First-principles data

gold gallium sulfide AuGaS2 (space group I-42d, No. 122) | HSE06 | computed energy band gap 1.01 eV
CsSc(SeO3)2 (space group Pnma, No. 62), on the r2SCAN structure | PBE0 | computed energy band gap 6.62 eV [experiment: optical gap 5.2 eV (298 K, UV-vis diffuse reflectance)]
Ni-Cu compound Ni3Cu13 (space group C2/m, No. 12) | r2SCAN | computed energy band gap 0.00 eV
C7H14ClN10O6Pr (space group P-1, No. 2) | HSE06 (remark: 4f levels left out) | computed energy band gap 5.33 eV
nickel platinum germanide Ni6Pt2Ge (space group C2/m, No. 12) | HSE06 | computed energy band gap 0.00 eV
seifertite (SiO2) (space group Pbcn, No. 60) | LDA | computed energy band gap 5.77 eV [experiment: SiO2 (phase not stated): band gap 9.0 eV (indirect)]
scandium hafnium tungsten nitride Sc15HfW16N48 (space group P1, No. 1) | r2SCAN | computed energy band gap 0.00 eV
MgHfSiO5 (space group C2/c) | r2SCAN | computed energy band gap 5.00 eV
silver mercury tin selenide Ag4Hg3Sn2Se9 (space group P1, No. 1) | HSE06 | computed energy band gap 1.00 eV
C12H10MnN2O6 (space group C2/c, No. 15) | HSE06 | computed energy band gap 2.87 eV
Y-Zn-Ga compound Y3ZnGa2 (space group I4/mmm, No. 139), -3% biaxial strain in the (001) plane | PBEsol | computed energy band gap 0.00 eV
Ta3Co7MoAl (space group P3m1) | HSE06 | computed energy band gap 0.00 eV
BaZrN2 (space group P4/nmm), at 12 GPa | BLYP | computed energy band gap 1.11 eV [experiment: BaZrN2 (P4/nmm) at ambient pressure: band gap 1.97 eV (polycrystal, optical absorption edge)]
lithium gallium tin selenide LiGaSnSe4 (space group I-4, No. 82) | DD-r2SCANH with spin-orbit coupling | computed energy band gap 2.90 eV
ordered HfPtS1.5Se2.5 (space group P3m1, No. 156) | HSE06+D3(BJ) | computed energy band gap 0.80 eV
spinel CuV2S4 | B3LYP | computed energy band gap 0.00 eV [experiment: band gap 0 eV (spinel, a metal, no gap)]
La4AsSe7 (space group P-4m2), on the lattice of La4AsTe7 | HSE06 | computed energy band gap 0.00 eV
C3H7NO2S (space group P21/c) | r2SCAN+rVV10 | computed energy band gap 4.51 eV
Al5B2P2As5 (space group R3m), +3% biaxial strain in the (0001) plane, other dimensions held | HSE06 | computed energy band gap 0.97 eV
barium gallium aluminum sulfide BaGaAlS4 (space group P4/nbm, No. 125) | HSE06 | computed energy band gap 3.81 eV
CsLiSO3·2H2O (space group Cm, No. 8) | HSE06 | computed energy band gap 5.90 eV
La-Ni-Ir compound LaNi2Ir3 (space group P6/mmm, No. 191) | HSE06 | computed energy band gap 0.00 eV
CuAu-ordered Ga0.5Al0.5As | HSE06 | computed energy band gap 1.85 eV
hafnium platinum germanide Hf2PtGe (space group P21/m, No. 11) | r2SCAN | computed energy band gap 0.00 eV